DFT results

r²SCANh run on RbGaH₃ [P2₁/c], neutral V_{Ga} center, Ga-rich finished: E_f = 1.84 eV
r2SCAN meta-GGA run on Nb₂RuIrO₈ [Imm2] finished: V/N = 11.3 Å³ per atom
r²SCAN+rVV10 run on C26H38N6S2 [P-1] finished: electron effective mass m* = 3.60 mₑ
r²SCAN+rVV10 run on Na2MgSnS4 [I-4] finished: magnetic moment = 0.00 μ_B/atom
r2SCAN meta-GGA run on Mg₃In₂Bi [P4/mmm] finished: bare plasma frequency ω_pl = 8.11 eV, v_F,rms = 12.5 ×10⁵ m/s, bulk resistivity × electron mean free path = 9.89 ×10⁻¹⁶ Ω m², ħω_p,min = 6.65 eV, ħω_p (max) = 8.75 eV, resistivity–mean free path product along the best axis = 8.93 ×10⁻¹⁶ Ω m²
SG4 run on BaSrAl₄O₈ [P3̄1m] (remark: without LO-TO splitting) finished: highest-frequency Γ mode without LO–TO splitting = 930 1/cm
rMS-RPBEl run on TaRh₂Zn [Fm3̄m] finished: density of states within about 0.2 eV of the Fermi energy = 0.718 states/eV per atom, mean magnitude of the group velocity on the Fermi surface = 3.036 10⁵ m/s
r²SCAN+SOC run on Y₂RePt₃Si₄ [P4̄m2], +1.5% biaxial strain in the (001) plane finished: calculated bandgap energy = 0.00 eV
GGA-PBEsol run on Ti₂Rh₅Al [Pbam] finished: V/N = 13.7 Å³ per atom
r2SCAN meta-GGA run on CdO [Pm-3n] finished: calculated direct band gap = 0.59 eV [experiment: CdO (Fm-3m): smallest direct gap = 2.29 eV (polycrystal, optical, degenerate n-type, annealed at 1000 C, Burstein-shifted, photocurrent spectroscopy)]
r2SCAN meta-GGA run on TiRh₅In₄ [P4/mmm] finished: ⟨V_Bader⟩(Ti) = 9.1 Å3, ⟨V_Bader⟩(Rh) = 18.3 Å3, ⟨V_Bader⟩(In) = 15.2 Å3
r2SCAN meta-GGA run on amorphous Ti₉.₃Si₈.₁Ta₇.₈Nb₅.₉O₆₈.₉ (remark: a learned potential made the glass) finished: low-frequency dielectric constant = 15.589
r2SCAN meta-GGA run on PrNi₃In₆ [Pmmn] finished: color coordinate L* = 79, CIELAB a* = 0.00, CIE 1976 b* coordinate = 1, chroma in the CIE L*a*b* colour space = 1
HSE06 hybrid DFT run on NaTl₂MnCl₆ [I4/m] finished: calculated direct band gap = 1.66 eV, bandgap calculated with spin–orbit coupling (SOC) = 1.62 eV
r²SCAN+rVV10 run on K2PrBr5 [Pnma] finished: electron mass parallel to the a-axis = 1.5 mₑ, electron effective mass m_e* along the b direction = 3.0 mₑ, electron effective mass along the c axis = 5.7 mₑ
r²SCAN+rVV10 run on Cr₃Nb₅Se₂₀ [Pm] finished: compression modulus = 40 GPa
r2SCAN meta-GGA run on Ta₄Nb₂W₃ [P3̄m1] finished: DOS at the Fermi level = 0.93 per eV per atom
r2SCAN meta-GGA run on Np₂BrF₆ [C2/m] finished: formation energy relative to the convex hull = 41 meV atom⁻¹, E_coh = 5.43 eV per atom, ρ_calc = 7.68 g/cc, spin-orbit-corrected formation energy per atom = -3.702 eV per atom
r2SCAN meta-GGA run on NbSi15B8P8 [C2], (201) surface (remark: may be polar) finished: surface energy σ = 1.70 J m-2
r²SCAN+rVV10 with HSE06 band edges run on SnO₂(110) [P4₂/mnm]/MgGeP₂(110) [I4̄2d] interface finished: barrier height for holes going from SnO₂ to MgGeP₂ = -2.30 eV, barrier height for electrons going from MgGeP₂ to SnO₂ = -1.53 eV
r2SCAN meta-GGA run on LaFe₂Ga₂C [P4/mmm] finished: PDOS(E_F) of lanthanum 5d orbitals per eV per atom of La = 0.70, PDOS(E_F) of lanthanum 4f orbitals per eV per atom of La = 0.078, PDOS(E_F) of iron 3d orbitals per eV per atom of Fe = 0.50, PDOS(E_F) of gallium 4s orbitals per eV per atom of Ga = 0.027, PDOS(E_F) of gallium 4p orbitals per eV per atom of Ga = 0.21, PDOS(E_F) of carbon 2p orbitals per eV per atom of C = 0.13
RPBE run on ThO2 [Fm-3m] finished: elastic stiffness c33 = 339 GPa, elastic stiffness c44 = 62.4 GPa, elastic stiffness c66 = 62.4 GPa [experiment: C44 = 79.7 GPa (fluorite, single crystal)]
r2SCAN meta-GGA run on amorphous Si–Al–O–N (22.2 at.% Si, 15.4 at.% Al, 51.7 at.% O and 10.6 at.% N) (remark: a learned potential made the glass) finished: E_form = -2.608 eV per atom
r2SCAN meta-GGA run on RbV₄O₁₀(001) surface [P1̄] finished: surface energy σ = 0.22 J m-2
r²SCAN + spin-orbit coupling run on PrPt₃B [P4mm] (remark: The undoped crystal's own electrons and holes change the coefficient by 10 μV/K or more up to 10²¹ per cm³ at 300 K, up to 10²¹ at 600 K and up to 10²¹ at 900 K, and the second set's often at heavier doping and lower temperature too. Those values, of which some even have their sign reversed, hang on the overlap, and on giving electrons and holes the same relaxation time. r2SCAN can close a real gap. In the DFT code and without spin-orbit coupling, HSE06 gives these bands no gap) finished: undoped electrical conductivity over relaxation time along the a axis at room temperature = 270 ×10¹⁸ per Ω m s, undoped electrical conductivity over relaxation time along the a axis at 600 K = 270 ×10¹⁸ per Ω m s, undoped electrical conductivity over relaxation time along the a axis at 900 K = 270 ×10¹⁸ per Ω m s, intrinsic electrical conductivity in the c direction divided by the relaxation time at room temperature = 300 ×10¹⁸ per Ω m s, intrinsic electrical conductivity in the c direction divided by the relaxation time at 600 K = 300 ×10¹⁸ per Ω m s, intrinsic electrical conductivity in the c direction divided by the relaxation time at 900 K = 310 ×10¹⁸ per Ω m s
r2SCAN meta-GGA run on SrSbO₂I [Cmcm] finished: hole effective mass along a = 1.1 mₑ, effective hole mass along the crystallographic c axis = 1.5 mₑ, hole effective mass along [010] = 6.5 mₑ
HSE06 hybrid DFT run on Nb₄ZnSi [P4/mcc], Al_{Si} center, 1 in 4 finished: density of states within about 0.4 eV of the Fermi energy = 0.532 states/eV per atom
r2SCAN meta-GGA run on SrMg₂GeSi [I4mm] finished: ΔH_f = -0.45 eV per atom
HSE06 hybrid DFT run on Ti₄GaAlN₂ [P6̄m2] finished: calculated bandgap energy = 0.00 eV
r²SCAN+rVV10 run on AgBr(100) [Fm3̄m]/BaHfN₂(001) [P4/nmm] junction finished: W_sep = 1.20 J m-2, closest atomic contact across the interface = 2.26 Å, interface dipole potential = 4.13 eV
r²SCAN+rVV10 run on rock-salt rubidium hydride finished: shear modulus G = 9.0 GPa, Young modulus = 21.8 GPa, ν = 0.22, ρ_calc = 2.73 g/cc, K = 12.8 GPa, universal anisotropy index (5G_V/G_R + K_V/K_R − 6) = 0.64 [experiment: density = 2.6 g/cm³ (cubic, 298 K), bulk modulus = 10 GPa (powder, high-pressure X-ray diffraction)]
r²SCAN+rVV10 run on Fe5Ge [P-3m1] finished: maximum local magnetic moment = 2.78 Bohr magnetons, magnetic polarization J = 2.11 T, magnitude of the spin polarization at the Fermi level = 48 %, magnetic energy difference ΔE = E_other − E_FM (lowest-energy other order) = 65 meV per magnetic atom